Computed values

barium aluminum oxide (BaAl2O4) (P6_322) by r²SCAN → average volume per atom 14.9 A^3/atom; vs measured: volume 14.88 Å³/atom (diffraction)
Ca2CoIr2 (Immm) by r²SCAN → unscreened plasma frequency 4.11 eV, rms electron group velocity at EF 5.53 ×10⁵ m/s, ρλ 18.3 ×10⁻¹⁶ Ω m², minimum plasma frequency 1.65 eV, highest plasma frequency ωp in any direction 5.99 eV, ρλ product along the best axis 9.34 ×10⁻¹⁶ Ω m²
Ir2Bi2SeS (P2_1) by GGA-PBEsol (remark: doubtful) → static εr 32.5
C54 TiSi2 (Fddd) by r2SCAN, harmonic → highest frequency in the r²SCAN phonon dispersion 442 cm⁻¹, minimum r2SCAN phonon frequency at cell-doubling zone-boundary points (negative if imaginary) 125 cm⁻¹, ratio of the upper to the lower edge of the first phononic band gap (r2SCAN, 1 if gapless) 1.00
TiNiPt2 (P4/mmm) by r²SCAN → calculated electronic band gap Eg with SOC included 0.00 eV
iron monocarbide (FeC) (F-43m) by HSE06 → calculated band-gap energy 0.84 eV
LaYCoCu (Amm2) by r²SCAN → Cu quadrupolar coupling magnitude 38.9 MHz, frequency of the uppermost Cu NQR line 19.6 MHz
SrCeInCl6 (P-31c) by r2SCAN+U → 3p orbital population per Cl atom (occupied states) 5.5, Cl 3p-band center vs. VBM (occupied states) -2.99 eV